| formula | space group | case | functional | calculated bandgap [eV] | measured |
|---|---|---|---|---|---|
| rutile GeO2 | - | -0.8% strain applied along the [001] axis | GW (G₀W₀@r²SCAN) | 4.3 | unstrained GeO2 (rutile, P42/mnm): band gap = 4.68 eV (10 K, optical absorption) |
| C10H13AgO2S2 | P-1 | - | r²SCAN+rVV10 | 2.8 | - |
| LiSbTe3O12 | P2 | - | hybrid DFT (HSE06) | 3.5 | - |
| Ta2NbWCu2 | Cmmm | - | optPBE-vdW | 0.0 | - |
| NaMg2InSe4 (sodium magnesium indium selenide) | Aem2 | - | r²SCANh | 2.5 | - |
| In6Al2P2Sb5As | Cm | - | DFT (PBEsol) | 0.0 | - |
| Ba6Sr2RhPt | Fm-3m | - | DFT (r2SCAN) | 0.0 | - |
| Cs3AsSe4 | Pnma | - | hybrid DFT (HSE06) | 2.5 | - |